DFT results

r2SCAN meta-GGA gives the (100) surface of Ca3La2Si4 (space group P21/c) (ending in Si over La) an E_surf of 1.21 J/m2.
r²SCAN+U predicts that NpFePbO6 (space group P-31c) has an E above hull of 95 meV atom⁻¹, a density of 7.42 g/cc and a formation energy per atom including spin-orbit coupling of -2.122 eV/atom.
BEEF-vdW gives CoIr2Ru2 (space group R3m) a near-Fermi-level density of states (DOS, window half-width ≈ 0.2 eV) of 1.130 states/eV per atom, a spin polarization near the Fermi level of -8.97 % and a highest spin moment of any atom of 1.489 Bohr magnetons.
r²SCAN with HSE06 band edges predicts that PdSeO4 (space group C2/c) has a p-type pinning energy E_pin(p) − E_VBM of -0.38 eV and an EC − EF at the n-type dopability limit of 0.85 eV.
r2SCAN meta-GGA gives Zr2Cd (space group I4/mmm) a vibrational Helmholtz free energy at 50 K of 23 meV atom⁻¹, a vibrational Helmholtz free energy at 100 K of 17 meV atom⁻¹, a vibrational Helmholtz free energy at 200 K of -7 meV atom⁻¹, a vibrational Helmholtz free energy at 298 K of -42 meV atom⁻¹, a vibrational Helmholtz free energy at 600 K of -196 meV atom⁻¹ and a vibrational Helmholtz free energy at 1000 K of -459 meV atom⁻¹.
r2SCAN meta-GGA gives Ag4Mg2La (space group I4/mmm) an interband part of Im ε(ω) at a photon energy of 0.5 eV of 61, an interband part of Im ε(ω) at a photon energy of 0.75 eV of 38, an interband part of Im ε(ω) at a photon energy of 1 eV of 35, an interband part of Im ε(ω) at a photon energy of 1.25 eV of 28, an interband part of Im ε(ω) at a photon energy of 1.5 eV of 24 and an interband part of Im ε(ω) at a photon energy of 2 eV of 16.
r²SCAN+rVV10 gives C9H20N4 (space group Cmc2_1) an average atomic basin volume of carbon from Bader analysis of 8.3 Å³, an average atomic basin volume of hydrogen from Bader analysis of 6.0 Å³ and an average atomic basin volume of nitrogen from Bader analysis of 13.6 Å³.
r²SCAN + spin-orbit coupling predicts that holes in ordered Mg0.5Cd0.5Se (space group R3m) has a peak relaxation-time-normalized power factor at room temperature of 6.7 ×10¹⁰ W/(m K² s), a peak relaxation-time-normalized power factor at 600 K of 20 ×10¹⁰ W/(m K² s) and a peak relaxation-time-normalized power factor at 900 K of 38 ×10¹⁰ W/(m K² s).
r²SCAN + spin-orbit coupling gives holes in ZnCl2 (space group P4_2/nmc) a Seebeck coefficient at 600 K and a carrier concentration of 1e+18 cm⁻³ of 792 uV/K, a Seebeck coefficient at 600 K and a carrier concentration of 1e+19 cm⁻³ of 594 uV/K, a Seebeck coefficient at 600 K and a carrier concentration of 1e+20 cm⁻³ of 398 uV/K and a Seebeck coefficient at 600 K and a carrier concentration of 1e+21 cm⁻³ of 213 uV/K.
DFT (PBEsol) gives Ti2CO (space group I4_1/amd) a formation enthalpy of -1.87 eV/atom.
r2SCAN meta-GGA predicts that tetragonal MoZnSr2O6 has a modulus of the zinc nuclear quadrupole coupling e²Qq/h of 1.92 MHz, a position of the highest-frequency peak in the zinc NQR spectrum of 0.577 MHz, a principal component of the electric field gradient at the molybdenum site of 1.40 ×10²¹ V/m², a quadrupole asymmetry parameter for molybdenum of 0.00, a modulus of the molybdenum nuclear quadrupole coupling e²Qq/h of 0.746 MHz and a position of the highest-frequency peak in the molybdenum NQR spectrum of 0.224 MHz.
r²SCAN+rVV10 gives the (100) surface plane of In2GeSe4 (space group C2/m) (terminated by a half-occupied layer of Ge over Se, from the bulk band edges) a conduction band minimum below the vacuum level of 4.62 eV.
RPBE predicts that the (130) surface plane of Ti2HfC (space group Cmmm) has a H adsorption energy (RPBE) of -1.15 eV.
r2SCAN meta-GGA predicts that In4PtNiCa2 (space group Amm2) has a formation enthalpy of -0.63 eV/atom.
DD-RSH-CAM predicts that interstitial Na in Na3As (space group P63/mmc) has an ε(1+/0) − Ev of 1.07 eV and an Ec − ε(1+/0) of 0.00 eV.
r²SCAN+rVV10 gives Sn5Bi2S8 (space group P-3m1) a principal component of the electric field gradient at the bismuth site of -0.42 ×10²¹ V/m², a quadrupole asymmetry parameter for bismuth of 0.00, a modulus of the bismuth nuclear quadrupole coupling e²Qq/h of 4.28 MHz and a position of the highest-frequency peak in the bismuth NQR spectrum of 0.713 MHz.
r²SCAN+U+rVV10 predicts that CrLiBr4 (space group P2/m) has an out-of-plane distance between a layer's outermost nuclei of 2.91 Å, a basal spacing of the crystal of 6.07 Å and a min. interlayer contact length of 3.76 Å.
r²SCAN+rVV10 gives GaBa2GeN (space group P2_1/m) (remark: without LO-TO splitting) a highest optical phonon frequency at Γ of 597 1/cm.
r²SCAN+U predicts that UNaKF6 (space group P-3) has a computed minimum direct band gap of 2.06 eV and a bandgap calculated with spin–orbit coupling (SOC) of 1.76 eV.
r²SCAN+rVV10 gives Sn2Ti2ZnO7 (space group C2/c) a hole eff. mass (11° from [101]) of 0.99 m₀, a hole eff. mass (10° from [10−1]) of 2.2 m₀ and a hole effective mass along the b axis of 2.7 m₀.
PET-OMat-S (machine-learned potential) predicts that Zr3MoAu2 (space group P4/mmm) has a mean atomic volume of 19.7 Å³ per atom.
DFT-LDA predicts that Au7Pd2 (space group P-31m) (remark: doubtful: it includes the strain energy of another functional's geometry) has a formation enthalpy of -0.02 eV/atom.
r²SCAN+U predicts that MnLa4Si3O13 (space group P6_3) (absolute temperature 300 K) has a third-order force as a percentage of the second-order force for classical thermal displacements of 14, a four-phonon scattering as a percentage of all scattering of heat-carrying phonons of 7 and a percent of lattice heat conduction due to interband phonon tunneling of 28.
HSE06 hybrid DFT gives MoNa4N2S2 (space group P-1) a formation enthalpy of -0.74 eV/atom.
DFT (PBEsol) gives RhPt2Mg3 (space group P4/mmm) a softest optical mode frequency at q = 0 (negative if unstable) of 86.89 1/cm.
r2SCAN meta-GGA predicts that V2TiO7 (space group Pa-3) (remark: without LO-TO splitting) has a highest optical phonon frequency at Γ of 1049 1/cm.
r²SCAN+rVV10 gives a-Ge0.14Sb0.22Se0.64 (remark: a learned potential made the glass) an ion-clamped dielectric constant of 8.13 and a static dielectric constant ε0 of 15.1.
r²SCAN+rVV10 gives TlK4At5 (space group I4/mmm) a formation enthalpy of -1.30 eV/atom.
r²SCAN+rVV10 gives Hg3S2I2 (space group Imma) a mean atomic volume of 31.3 Å³ per atom.
r2SCAN meta-GGA gives Zr3PtGa3 (space group C2/m) an average atomic basin volume of zirconium from Bader analysis of 15.8 Å³, an average atomic basin volume of platinum from Bader analysis of 23.8 Å³ and an average atomic basin volume of gallium from Bader analysis of 19.7 Å³.
r2SCAN meta-GGA predicts that pyrite-type NiSe2 (space group Pa-3) has a formation enthalpy of -0.33 eV/atom. In experiments on it, the formation enthalpy is -108.9 kJ/mol (298 K, quoted from Gmelin's Handbook of Inorganic Chemistry).
r2SCAN meta-GGA predicts that MoWNb3 (space group C2/m) has a bare Drude plasma energy of 7.07 eV, a smallest eigenvalue of the unscreened plasma frequency tensor of 6.58 eV, a lowest plasmon energy of 14.03 eV, a localized surface plasmon resonance quality factor −ε1/ε2 at 633 nm of 0.14, an absorptance averaged over the solar spectrum in the opaque limit of 32 % and a T_vis of a 10 nm film of 18 %.